First-principles data

## Na3PS4 [I-43m]
r2SCAN results
electron effective mass: 0.63 mₑ

## Sc3Se4 [C2/m], (100) surface, ending in half a plane of Sc over 2 Se
r2SCAN results
surface energy: 0.78 J/m2

## BaZnO₂(101̄0) covered by InSe(0001) [P6₃/mmc]
r2SCAN+rVV10 results
work of separation W_sep: 0.36 J/m2
minimum interfacial distance: 2.67 Å
interface dipole potential: -0.21 eV

## HfZrS₂Te₂ [Cm, #8], biaxial ε∥ = +1%, (100) plane
r2SCAN+D3(BJ) results
lowest zone-centre optic mode frequency (negative when imaginary): 61.55 cm⁻¹

## La₂GaP [Cmcm, #63]
r2SCAN+rVV10 results
remark: metallic, and in good metals electrons carry most of the heat
electronic thermal conductivity at room temperature from the Wiedemann–Franz law (r2SCAN): 8.3 W/m·K
bulk modulus divided by modulus of rigidity: 1.88
speed of sound (longitudinal): 4.43 km s⁻¹
shear-wave speed cs: 2.47 km s⁻¹
mean acoustic wave velocity: 2.75 km s⁻¹
θD: 269 K
minimum lattice thermal conductivity: 0.56 W/m·K

## CdAlSbS [Pmn2₁, #31]
r2SCAN results
calculated density: 4.48 g/cm³
energy relative to the most stable decomposition products: 21 meV/atom
cohesive energy of the solid: 3.12 eV atom⁻¹

## CsKWSe₄ [P2₁/m, #11]
r2SCAN+rVV10 results
absolute value of the nuclear quadrupole coupling constant of potassium: 1.76 MHz
K NQR frequency ν_NQR (highest line): 0.941 MHz
Vzz at the W nucleus: 2.67 ×10²¹ V/m²
W-site field-gradient asymmetry parameter: 0.91

## Hg3NpSe2Cl6 [C2/m]
r2SCAN+rVV10 results
E_above_hull: 37 meV/atom
cohesive energy of the solid: 2.92 eV atom⁻¹
calculated density: 5.90 g/cm³
ΔHf (incl. SOC): -1.218 eV atom⁻¹

## AgCd₂InSe₄ [I4̄2m, #121], magnesium-on-indium substitution (Mg_In), at the allowed chemical potentials that minimize its formation energy
r2SCAN+rVV10 with HSE06 band edges results
defect formation energy of the +1 charge state for EF at the valence band edge: 1.79 eV
defect formation energy of the 0 charge state for EF at the valence band edge: 1.12 eV
defect formation energy of the -1 charge state for EF at the valence band edge: 1.19 eV

## Cd₃In₂O₆ [R3m, #160]
PBEsol results
volume: 14.9 Å^3/atom

## Ir(111)/Al₂O₃(011̄2) (corundum type) interface
r2SCAN+rVV10 results
remark: this method failed a lab check: a work of adhesion's change between two substrates
work of separation W_sep: 1.38 J/m2
W_adh (upper limit 2 × metal surface energy): 1.38 J/m2
wetting angle: 122 °

## C₁₈H₁₆N₂ [P2₁/c, #14]
r2SCAN+rVV10 results
calculated min. direct gap: 2.67 eV

## NaGe3AsP2 [Pmc21]
r2SCAN shifted to the HSE06 gap results
refractive index at 589 nm for light polarized along a: 3.67
nb(589 nm): 3.45
refractive index n in the crystallographic c direction at λ = 589 nm: 3.77

## Nd₂Ta₂O₇Cl₂ [C2/m, #12]
HSE06 results
high-frequency dielectric constant: 4.27
refr. index: 2.07
Δn: 0.060
optical reflectivity at photon energies below Eg: 0.121
electronic dipole polarizability: 23.8 Å³ per formula unit

## manganese diantimonide [Pa3̄, #205]
BEEF-vdW results
DOS within ~0.4 eV of EF: 0.484 states/eV per atom
spin polarization near the Fermi level: -27.26 %
largest atomic spin magnetic moment: 3.129 μ_B
lab value: MnSb2 (Pnnm): ordered moment = 2.7 μB (for Mn, 4 K, powder neutron diffraction)

## Mg₂IrH₅ [I4mm, #107]
r2SCAN results
E_above_hull: 0.0 meV/atom
cohesive energy of the solid: 3.20 eV atom⁻¹
calculated density: 5.63 g/cm³
ΔHf (incl. SOC): -0.424 eV atom⁻¹

## Ta₂NbIn [P4/mmm, #123]
r2SCAN results
DOS(EF): 0.48 per eV per atom

## Y(101̄0)/single-layer WS₂ contact
r2SCAN+rVV10 with HSE06 band edges results
remark: this method failed a lab check: a barrier's change between two contacts, against spectra
Schottky barrier to the conduction band: 0.632 eV
Schottky barrier to the valence band: 1.434 eV

## LuBi₂O₄Br [P4/mmm, #123]
r2SCAN+rVV10 results
bulk modulus B0: 82 GPa

## NaKPdH₂ [I4mm, #107]
PBEsol results
bulk modulus B0: 19 GPa

## NaCa₂EuF₈ [I4/mmm, #139]
HSE06 results
calculated min. direct gap: 5.35 eV

## ZrNi₆Al [P4/mmm, #123], pressurized to 4 GPa
AM05 results
volume: 11.5 Å^3/atom

## TlIn₂UBr₈ [P2/m, #10]
r2SCAN+rVV10 results
absolute local spin moment on U including SOC: 1.84 μ_B
total spin magnetic moment with spin-orbit coupling: 1.81 μB per formula unit

## ScAuGa₅ [P4/mmm, #123]
r2SCAN results
ε2^inter(3 eV): 16
ε2^inter(5 eV): 6.9

## Sc₃Zn₂Al [P4/mmm, #123]
r2SCAN results
volume: 18.7 Å^3/atom

## La₂InCuSi₂ [P6̄m2, #187]
MACE-MPA-0 (machine-learned potential) results
GH: 40.36 GPa
Young's modulus (Voigt–Reuss–Hill average): 100.9 GPa
stiffness matrix element C11: 140.5 GPa
stiffness matrix element C12: 57.05 GPa
stiffness matrix element C13: 40.36 GPa
stiffness matrix element C33: 78.99 GPa

## SnB₂O₃F₂ [P31m, #157], native oxygen interstitial (Oᵢ), at the allowed chemical potentials that minimize its formation energy
r2SCAN+rVV10 with HSE06 band edges results
remark: further charges may be stable
defect formation energy of the -1 charge state for EF at the valence band edge: 5.14 eV

## Na₂SrP₄O₁₂ [P4/nbm, #125], p-type transport
HSE06 + spin-orbit coupling results
Seebeck coefficient S at room temperature and doping concentration 1e+18 cm⁻³: 580 uV/K
Seebeck coefficient S at room temperature and doping concentration 1e+19 cm⁻³: 383 uV/K
Seebeck coefficient S at room temperature and doping concentration 1e+20 cm⁻³: 194 uV/K
Seebeck coefficient S at room temperature and doping concentration 1e+21 cm⁻³: 48 uV/K

## amorphous Si75Zr25 oxide
r2SCAN+rVV10 results
remark: a learned potential made the glass
amorphous limit of thermal conductivity (Cahill–Pohl) at room temperature: 0.94 W/m·K
Cahill-Pohl lower limit to the thermal conductivity at high T: 1.1 W/m·K
vL: 5.27 km s⁻¹
transverse speed of sound: 3.05 km s⁻¹

## NbCo [P2/m, #10]
PET-OMat-S (machine-learned potential) results
lowest zone-centre optic mode frequency (negative when imaginary): 69.46 cm⁻¹

## YGaI [P-3m1]
HSE06 + spin-orbit coupling results
number density of carriers of each sign without doping at room temperature: 1.9e+20 per cm³
number density of carriers of each sign without doping at 600 K: 2.4e+20 per cm³
number density of carriers of each sign without doping at 900 K: 3.1e+20 per cm³

## Ca₂NiTe₄O₁₀Cl₂ [P1̄, #2]
r2SCAN+U results
magnetization M: 0.11 μ_B/atom